We ran r2SCAN+rVV10 on CaIn2S4 in P-3m1 and found that its atomic volume is 25.5 Å^3/atom. Experiment gives CaIn2S4 (Fd-3m) a volume of 22.33 Å³/atom (diffraction).
We ran r2SCAN on YHfCu2Al in P4_2/mnm, No. 136 (no spin) and found that its atomic volume is 18.1 Å^3/atom.
We ran LDA on fluorite-type SrCl2 in Fm-3m, No. 225 (+3% biaxial strain in the (001) plane) and found that its atomic volume is 27.5 Å^3/atom. In the lab, unstrained SrCl2 (Fm-3m) shows a volume of 28.30 Å³/atom (diffraction).
When Zr(SCN)2S in P1, No. 1 is calculated with r2SCAN+rVV10, the atomic volume is 20.3 Å^3/atom.
When KAlSi3O8 in Cm is calculated with r2SCAN0, the atomic volume is 9.0 Å^3/atom.
When HfRuTe in F-43m, No. 216 is calculated with r2SCAN, the atomic volume is 20.5 Å^3/atom.
We ran r2SCAN+rVV10 on Cs2Al2O3(O2) in C2/m, No. 12 and found that its atomic volume is 16.9 Å^3/atom.
We ran r2SCAN+D4 on Sc3AsO6 in I2_13, No. 199 and found that its atomic volume is 12.2 Å^3/atom.